optPBE-vdW run on Zn2CdSe3 [I212121] finished: mixing energy relative to ZnSe and CdSe in the P6222 structure = 11.84 meV per atom
DFT (r2SCAN) run on non-crystalline O60Al40, Co interstitial defect (Co_i), Δμ_Co = 0 (fcc Co), ε_F = ε_VBM, site-averaged (remark: the same calculation in HSE06 failed its lab check; a learned potential made the glass) finished: E_form for charge state +3 = -1.23 eV, E_form for charge state +2 = -1.73 eV, E_form for charge state +1 = 0.17 eV, E_form for charge state 0 = 3.69 eV
DFT (r2SCAN) run on Mn11NNiP23 [P1] (remark: the magnetic order is undecided) finished: net magnetic moment μ = 0.1 μ_B/atom
DFT (r2SCAN) run on Al2HfV [P4/mmm] finished: N(E_F) with SOC = 0.44 per eV per atom, atomisation energy per atom including spin-orbit effects = 4.79 eV per atom
DFT (r2SCAN) run on Ag5Au6 [C2/m] finished: real dielectric function ε_1(633 nm) = -14, imaginary part of the relative permittivity at 633 nm = 4.7
r²SCAN+rVV10 run on Pnnm CuSe2(010) on R-3c Al2O3(01-12) finished: shortest interatomic distance across the interface = 2.66 Å, interfacial dipole shift = -0.23 eV
DFT (r2SCAN) run on L11 AuCu finished: average volume per atom = 15 Å3/atom; vs observed: AuCu (P4/mmm): volume = 14.39 Å³/atom (diffraction)
r²SCAN+SOC run on PSSe3Y [P-1], p-type transport finished: maximum PF/τ at 300 K = 11 ×10¹⁰ W/(m K² s), maximum PF/τ at 600 K = 25 ×10¹⁰ W/(m K² s), maximum PF/τ at 900 K = 35 ×10¹⁰ W/(m K² s)